Simulation summary

Task: estimate the MACE-MPA-0 (machine-learned potential) result for Zr$_2$In [Cmcm, orthorhombic].
Answer: shear modulus (Hill average) 37.31 GPa, Young's modulus (Hill average) 98.80 GPa, Poisson's ratio (Hill average) 0.324, longitudinal speed of sound in a polycrystal 4.415 km/s, transverse speed of sound in a polycrystal 2.253 km/s and elastic Debye temperature 266.7 K

Task: estimate the DFT-r2SCAN result for DyZn3P3 [P63/mmc].
Answer: distance to the next valence band 0.00 eV

Task: estimate the r2SCAN+rVV10 result for La$_2$NiSb$_4$ [P$\bar{4}$m2, tetragonal].
Answer: electrons per atom (filled shells, Sb 5s) 1.6, band centre from the Fermi level (filled shells, Sb 5s) -9.10 eV, electrons per atom (filled shells, Sb 5p) 3.5 and band centre from the Fermi level (filled shells, Sb 5p) -2.46 eV

Task: estimate the r2SCAN+rVV10 result for cubic FeCo(110) grown on cubic yttrium phosphide (100).
Answer: work of separation 2.48 J/m², shortest distance across 2.31 Å and contact potential 0.96 eV

Task: estimate the r2SCAN+U+rVV10 result for Mn$_3$VI$_8$ [R$\bar{3}$m, rhombohedral].
Answer: sizes of spin moments (with spin-orbit coupling, Mn) 4.63 μB and sizes of spin moments (with spin-orbit coupling, V) 2.70 μB

Task: estimate the r2SCAN with HSE06 band edges result for the interface between W$_3$Hf and a-HfSiO$_4$ (remark: a learned potential made the glass; doubtful).
Answer: hole barrier 4.813 eV

Task: estimate the DFT-r2SCAN result for LaScPt$_2$Si$_2$ [P$\bar{3}$m1, trigonal].
Answer: unscreened plasma energy of free electrons 4.18 eV, least unscreened plasma energy over polarisations 3.66 eV, lowest plasmon 15.31 eV, sunlight absorbed by an opaque piece 51 %, daylight through a 10 nm film 32 % and width of hyperbolic range 0.00 eV

Q: What does DFT-r2SCAN give for Pd5GaSe [P4/mmm]?
A: The elastic constant (C11) is 182 GPa, the elastic constant (C12) is 127 GPa, the elastic constant (C13) is 131 GPa, the elastic constant (C33) is 182 GPa, the elastic constant (C44) is 59.0 GPa and the elastic constant (C66) is 48.7 GPa.

Task: estimate the DD-RSH-CAM result for interstitial H in LiTa3O8 [C2/c].
Answer: emission width at 300 K (hole capture at charge 0) 0.62 eV

Q: What does r2SCAN+rVV10 give for Ba$_2$Ag$_2$NpS$_5$ [C2/m, monoclinic]?
A: The formation energy is -1.65 eV/atom.

Q: What does SevenNet-l3i5 (machine-learned potential) give for TiAl3-type VPd$_3$?
A: The lowest optical phonon at the zone centre (negative if imaginary) is 116.7 cm⁻¹.

Task: estimate the MS2 result for Cs$_2$NaAlF$_6$ [Fm$\bar{3}$m, cubic].
Answer: volume 16.1 Å³/atom
Measurements on Cs2NaAlF6 (R-3m) find a volume of 16.42 Å³/atom (diffraction).

Task: estimate the r2SCAN+rVV10 result for CsLiSnTe$_2$ [C2/m, monoclinic].
Answer: energy above hull 72 meV/atom, cohesive energy 3.01 eV/atom, density 4.37 g/cm³ and formation energy with spin-orbit coupling -0.832 eV/atom

Task: estimate the r2SCAN+U result for RbNp$_2$F$_8$ [C2/m, monoclinic].
Answer: formation energy -3.91 eV/atom

Task: estimate the DFT-r2SCAN result for Nb$_3$P [I$\bar{4}$, tetragonal].
Answer: permittivity at 633 nm (ε1) 0.27 and permittivity at 633 nm (ε2) 28

Task: estimate the DFT-HSE06 result for Bi$_2$LaAlO$_6$ [R3, rhombohedral].
Answer: volume 14.5 Å³/atom

Q: What does r2SCAN+rVV10 give for the tetragonal copper indium diselenide (110)/chalcopyrite copper aluminum ditelluride (110) heterointerface (remark: this method missed its lab check)?
A: The conduction offset (film less substrate) is -1.70 eV.

Task: estimate the vdW-DF result for Zr$_3$CrAl$_2$C$_2$ [P3m1, trigonal].
Answer: density of states within about 0.2 eV of the Fermi level 0.449 states/eV per atom, spin polarisation near the Fermi level 23.09 % and largest spin moment on one atom 1.716 μB

Task: estimate the r2SCAN+U result for Ce$_2$SeF$_4$ [R$\bar{3}$m, rhombohedral].
Answer: mean Bader basin volume (Ce) 17.5 Å³, mean Bader basin volume (Se) 32.1 Å³ and mean Bader basin volume (F) 12.0 Å³

Q: What does r2SCAN+rVV10 give for AsP [R$\bar{3}$m, rhombohedral] (at a temperature of 600 K) (remark: metallic, and in good metals electrons carry most of the heat; the lattice part leaves out scattering by electrons, so may be too high)?
A: The lattice thermal conductivity is 8.5 W/(m K), the isotopically pure lattice thermal conductivity is 8.5 W/(m K), the lattice thermal conductivity in 100 nm grains is 6.4 W/(m K), the lattice thermal diffusivity is 4.3 mm²/s, the isochoric heat capacity is 1.98 MJ/(m³ K) and the heat capacity weighted anharmonic linewidth percent of frequency is 1.5.

Q: What does LAK give for ScGe$_2$ [Cmcm, orthorhombic]?
A: The density of states within about 0.2 eV of the Fermi level is 0.364 states/eV per atom.

Q: What does DFT-HSE06 give for Ac2SeSTe [P3m1]?
A: The volume is 34.5 Å³/atom.

Task: estimate the DFT-r2SCAN result for PbAl$_2$Ti$_2$O$_8$ [P$\bar{3}$, trigonal].
Answer: r2SCAN gap without the coupling 4.64 eV

Task: estimate the DFT-PBEsol result for InCuO [P2$_1$/m, monoclinic] (P = 3 GPa).
Answer: volume 15.7 Å³/atom